Computed values

r²SCAN+SOC gives tetragonal Na2PdCl4 (sodium tetrachloropalladate(II)) [P4/ncc] a valence spin splitting of 0.00 meV, a valence spin splitting coefficient α of 0.00 eV Å, a conduction spin splitting of 0.00 meV and a conduction spin splitting coefficient α of 0.00 eV Å.
MACE-MPA-0 (machine-learned potential) gives Ta2W2Mo [R-3m] a bulk modulus of 300 GPa.
DFT (r2SCAN) predicts that cubic Sc2CoNi [Fm-3m] has a Curie temperature of 546 K, a mean field temperature of 638 K, a Curie Weiss temperature of 638 K and a magnon bandwidth of 545 meV.
r²SCAN+U predicts that FeIrO4 [I41md] has a volume of 10.6 Å³ per atom.
hybrid DFT (HSE06) gives Bi3SbO7 [P-1] a calculated band gap of 3.53 eV. In the lab, it shows a band gap of 2.71 eV (powder, UV-vis diffuse reflectance).
DFT (r2SCAN) predicts that monoclinic CuCd2InSe4 [Cm] (-1% biaxial strain in the (010) plane) has a lowest optical phonon at the zone centre (negative if imaginary) of 35.82 cm⁻¹.
DFT (r2SCAN) predicts that Ni2HfGa [Fm-3m] has a permittivity at 633 nm (ε1) of 7.4 and a permittivity at 633 nm (ε2) of 17.
DFT (r2SCAN) gives cubic NiPdPtIn [F-43m] a states at the Fermi level per eV per atom of its element (Ni 3d) of 1.22, a states at the Fermi level per eV per atom of its element (Pd 4d) of 0.31, a states at the Fermi level per eV per atom of its element (Pt 5d) of 0.37, a states at the Fermi level per eV per atom of its element (In 5s) of 0.040 and a states at the Fermi level per eV per atom of its element (In 5p) of 0.30.
r²SCAN+U+rVV10 gives CsTl2MoBr6 [P21/c] an energy above hull of 41 meV/atom, a density of 5.34 g/cm³ and a formation energy with spin-orbit coupling of -1.107 eV/atom.
DFT (r2SCAN) predicts that hexagonal LiNbTe2 [P63/mmc] has an energy of formation of -0.78 eV per atom.
DFT (r2SCAN) gives monoclinic CdSiAsP [Cc] an elastic constant (C46) of -0.4 GPa.
DFT (r2SCAN) predicts that a (100) slab of cubic LaNiSb [F-43m] (top layer Ni, then LaSb, from the bulk band edges) has a surface ionization energy of 3.92 eV.
DFT (r2SCAN) gives monoclinic La3FeAg [C2/m] an energy of formation of -0.02 eV per atom.
AMSET (on r²SCAN's bands) gives tetragonal Bi2ZrO4F2 [I4/mmm] (wavelength: 248, thickness: 2000, diameter: 80, bias: 5, gap: HSE06, bands: semilocal) a mobility of electrons in the photodiode of 38.3 cm²/(V s) and a mobility of holes in the photodiode of 6.9 cm²/(V s).
r²SCAN with HSE06 band edges predicts that P on Ga's site in Ga2SbP [I-42d] has a transition level above valence band (-1/-2) of 1.37 eV and a transition level below conduction band (-1/-2) of 0.23 eV.
DFT (r2SCAN) gives a-MgSiON (24.3 at.% Mg, 20.7 at.% Si, 33.5 at.% O and 21.4 at.% N) (remark: a learned potential made the glass) a formation energy of -2.159 eV/atom.
r²SCAN+rVV10 predicts that monoclinic C7H5ClO2Ru [P21/c] has an energy above hull of 228 meV/atom, a cohesive energy of 5.24 eV/atom and a density of 2.18 g/cm³.
DFT (r2SCAN) predicts that orthorhombic TaVGe2 [Pnnm] has a largest atomic moment of 0.86 μB, a magnetisation of 0.08 T and a size of the spin polarisation at Fermi level of 13 %.
PBEsol, with the gap widened to HSE06's gives 2H-tungsten disulphide [P63/mmc] (carriers: both) an electronic permittivity with the gap widened to HSE06's of 10.1 and a static permittivity with the gap widened to HSE06's of 10.1.
r²SCAN+rVV10 gives P41212 Ti5Si4(001) on P21/c ZrO2(11-1) (remark: this method failed a lab check: work of separation) a work of separation of 1.70 J/m².
DFT (r2SCAN) predicts that tetragonal ordered Hg0.8Cd0.2Se [I-4m2] has an energy of formation of -0.35 eV per atom.
hybrid DFT (HSE06) gives alpha-PbO2-type stannic oxide an electronic permittivity of 4.00, a refractive index of 2.00, a birefringence of 0.045, a reflectance below the gap of 0.111 and an electronic polarisability of 4.25 Å³ per formula unit. Experiment gives SnO2 (P42/mnm) an electronic permittivity of 4.05 (average over crystal directions) and a refractive index of 2 (mean index). Experiment gives SnO2 (cassiterite, P42/mnm) a size of the birefringence of 0.098 (at 589 nm).
r²SCAN+rVV10 with HSE06 band edges gives a film of orthorhombic CaH2(001) on tetragonal Bi2O2Te(112) a valence offset (film less substrate) of -1.52 eV.
r²SCAN+rVV10 gives monoclinic CuAl2Cl8 (copper(II) tetrachloroaluminate) [P21/c] an electron density of states mass of 17 m_e, an effective density of conduction states at 300 K of 1.7e+21 per cm³, a distance to the next conduction band of its spin of 0.00 eV, a distance to the conduction bottom of the other spin of 4.33 eV, a hole mass of 11 m_e and a hole mass within layers of 8.4 m_e.
hybrid DFT (HSE06) gives SrThBr6 [Pmma] a calculated band gap of 3.81 eV.
r²SCAN+SOC predicts that electron carriers in monoclinic lithium sulphate has a Seebeck coefficient at 300 K (doping 1e+18 per cm³) of -435 μV/K, a Seebeck coefficient at 300 K (doping 1e+19 per cm³) of -242 μV/K and a Seebeck coefficient at 300 K (doping 1e+20 per cm³) of -84 μV/K.
DFT (PBEsol) gives cubic Zn2LaCu [F-43m] (remark: without LO-TO splitting) a top optical phonon of 173 cm⁻¹.
r²SCAN+rVV10 with HSE06 band edges predicts that a film of orthorhombic ScGe(010) on orthorhombic MoO3(100) (remark: this method failed a lab check: a barrier's change between two metals on one substrate) has an electron barrier of 0.217 eV and a hole barrier of 2.99 eV.
GW (G0W0@r²SCAN) predicts that rhombohedral ordered Ga0.5Al1.5O3 [R-3] has a calculated least direct gap of 8.25 eV, a quasiparticle weight at valence top of 0.81, a quasiparticle weight at conduction bottom of 0.86, a calculated band gap with spin-orbit coupling of 8.19 eV and a calculated least direct gap with spin-orbit coupling of 8.24 eV. As measured, Ga0.5Al1.5O3 (alloy, R-3c) has a band gap of 7.88 eV (film, XPS energy-loss onset).
DFT (r2SCAN) predicts that Li5SbS4 [Immm] has an electron density of states mass of 1.1 m_e, an effective density of conduction states at 300 K of 2.9e+19 per cm³, a distance to the next conduction band of 0.26 eV, a hole mass of 0.53 m_e, a hole density of states mass of 2.6 m_e and an effective density of valence states at 300 K of 1e+20 per cm³.
r²SCAN shifted to the HSE06 gap+SOC predicts that tetragonal Rb2Ca2BiAs [P4mm] has a calculated onset above band gap of 0.34 eV, an onset of direct absorption at 10 per μm of 2.30 eV, a direct absorption at 589 nm of 5.9 per μm and an efficiency of an ideal solar cell 0.5 μm thick by direct absorption of 25.3 %.
DFT (r2SCAN) predicts that CdSe [Fm-3m] (+5.4% shear strain between [110] and [001]) (remark: doubtful: the average over energy may be far from the value at the Fermi level itself, and can even change the other way) has a density of states within about 0.2 eV of the Fermi level of 0.140 states/eV per atom.